Calculations on orthorhombic NaCoF₃ [Pnma, #62] with harmonic phonons (r2SCAN+U, with PBEsol+U's Born charges) yield a r2SCAN+U top-to-bottom frequency ratio of the first phonon gap (1 if gapless) of 1.05, a zero-point vibrational energy (ZPVE) calculated with r2SCAN+U of 45.6 meV per atom, a vibrational entropy at 298 K (r2SCAN+U) of 126.5 J/(mol K) and a harmonic lattice specific heat at T = 298 K at the r²SCAN+U level of 109.5 J/(mol K).
With DFT (PBEsol), we obtain for wurtzite MgS [P63mc] a lowest optical-branch frequency at the BZ center (negative for an imaginary mode) of 84.59 cm⁻¹, an average linear thermal expansion coefficient at 300 K of 3.882 ×10⁻⁶ K⁻¹, a Gruneisen gamma at 300 K of 0.418, a constant-pressure heat capacity at 300 K of 43.92 J/(mol K) and a S_298.15 of 52.18 J/(mol K). In experiments on MgS (Fm-3m), the heat capacity is 45.6 J/(mol K) (298.15 K, evaluated compilation). In experiments on MgS (cubic, Fm-3m), the linear thermal expansion coefficient is 14.6 10⁻⁶/K. In experiments on MgS (niningerite, Fm-3m), the standard entropy is 50.3 J/(mol K) (298.15 K).